Computed values

| Crystal | Space group | Case | experimental value | Method | Result |
|---|---|---|---|---|---|
| Ca6GaN5 | P63/mcm | electrons | - | HSE06+SOC | Seebeck coefficient at room temperature and a carrier concentration of 1e+18 cm⁻³ -369 μV K⁻¹; Seebeck coefficient at room temperature and a carrier concentration of 1e+19 cm⁻³ -182 μV K⁻¹; Seebeck coefficient at room temperature and a carrier concentration of 1e+20 cm⁻³ -55 μV K⁻¹ |
| CuCd2Cl6 | C2/m, No. 12 | - | - | r2SCAN+rVV10 | saturation magnetization 0.056 T |
| Sc4Al3N7 | R3m, No. 160 | - | - | r2SCAN | lowest zone-center optical phonon frequency (negative if imaginary) 100.2 cm-1; lattice thermal conductivity (κ_xx + κ_yy + κ_zz)/3 at room temperature 16.25 W m-1 K-1; basal-plane (⊥ c) lattice thermal conductivity at room temperature 16.19 W m-1 K-1; c-axis component of the lattice thermal conductivity tensor at room temperature 16.36 W m-1 K-1; isotopically pure lattice thermal conductivity κ_pure at room temperature, averaged over x, y and z 16.25 W m-1 K-1 |
| Mn6Co5Pt | Immm | neutral Co vacancy (site 1 of 3), 24-atom cell, from the pure elements | - | r2SCAN | E_form 2.2 eV |
| LaRu2GeSi | I4mm | - | - | PBEsol | volume per atom 18 A^3/atom |
| MoSbOF9 | P21/c | - | volume = 15.52 Å³/atom (diffraction) | r2SCAN+rVV10 | volume per atom 14 A^3/atom |
| V15N16 | P-6m2 | - | - | r2SCAN | heat of formation -1.3 eV/atom |
| Ti3SnO7 | P21/m, No. 11 | - | - | r2SCAN+SOC | equilibrium electron-hole pair density of the undoped crystal at 900 K 3.6e+16 cm^-3 |